* Na$_2$TeCl$_6$ [R$\bar{3}$, rhombohedral]: G₀W₀@r2SCAN (with r2SCAN's spin-orbit coupling added) smallest direct bandgap in single-shot GW (G₀W₀) with spin–orbit effects 4.83 eV, lowest direct bandgap relative to the fundamental bandgap (one-shot GW with spin-orbit interaction) 0.09 eV
* MgCrN$_2$ [I$\bar{4}$2d, tetragonal]: PBE largest site-resolved magnetic moment 1.52 Bohr magnetons, magnetisation μ$_{0M}$ 0.47 T, Fermi-level spin polarization magnitude 66 %, energy by which FM order is favored over the best competing order 15 meV per magnetic atom
* (11$\bar{2}$0) InGa$_4$P$_3$As$_2$ surface [R3m, rhombohedral], 6.0 Å thick layer: PBE (remark: doubtful: it includes the strain energy of another functional's geometry) surface energy per unit area 0.64 J/m2
* InS [Fm$\bar{3}$m, cubic]: r2SCAN net magnetic moment μ 0.00 Bohr magnetons per atom
* wurtzite AlN [P63mc], -1.2% biaxial strain in the (0001) plane: PET-OMAD-S (machine-learned potential) strain energy per atom 4.387 meV atom⁻¹, mean in-plane stress σ$_∥$ (positive = tensile) -5.713 GPa
* Be5Al3B4 [I-42m]: anisotropic Eliashberg theory in r2SCAN anisotropic Eliashberg T$_c$ (r2SCAN) 0.0 K
* Nb$_2$W$_2$CN [P4mm, tetragonal]: PET-MAD-S 1.6 (machine-learned potential) minimum optical phonon frequency ω$_{min}$ at the Γ point (imaginary modes negative) 112.0 cm-1
* CsLaAc$_4$Bi$_4$S$_2$ [P$\bar{3}$m1, trigonal]: optB86b-vdW density ρ 7.68 g/cc, signed distance to the hull of all other phases (positive above) 26 meV atom⁻¹
* CdHgSe$_2$ [P$\bar{4}$m2, tetragonal]: PET-OMAD-S (machine-learned potential) Hill-averaged shear modulus G$_H$ 14.48 GPa, Young's modulus (Voigt–Reuss–Hill average) 39.67 GPa, elastic stiffness c11 75.69 GPa, elastic stiffness c12 31.72 GPa, elastic stiffness c13 45.53 GPa, elastic stiffness c33 60.53 GPa
* La$_3$GaO$_6$ [Cmc2$_1$, orthorhombic]: r2SCAN conduction-band effective mass 0.72 m_0
* rutile HfO$_2$: PBE volume 12.8 Å^3/atom; vs experimental value: HfO2 (P21/c): volume 11.53 Å³/atom (diffraction)
* HfV$_2$B$_6$ [R$\bar{3}$m, rhombohedral]: PBEsol density ρ 7.544 g/cc, mean distance to the closest neighbouring atom 1.941 Å, cell length a 5.251 Å, unit-cell parameter c 9.546 Å, mean separation ⟨d⟩ between hafnium and its 12 closest neighbors 2.373 Å, mean separation ⟨d⟩ between vanadium and its 12 closest neighbors 2.362 Å